Compound; Space group; Method; Volume [Å³/atom]; lab value
Ni2P; Pnma; r2SCAN meta-GGA; 11.0; Ni2P (P-62m): volume = 11.17 Å³/atom (diffraction)